Calculated properties

[r2SCAN+rVV10] monoclinic Ga2 Ge1 Se6 (C2/c): Se 4p orbital occupancy per atom = 4.3, occupied Se 4p band centre relative to the VBM = -2.42 eV
[r2SCAN+D3] inverse spinel NiFe₂O₄ (Imma) (remark: D3 may have made this false; without LO-TO splitting): highest-frequency Γ mode without LO–TO splitting = 680 cm^-1; vs experimental value: NiFe2O4 (alloy, Fd-3m): highest zone-centre phonon 705 cm⁻¹ (295 K, polarized Raman)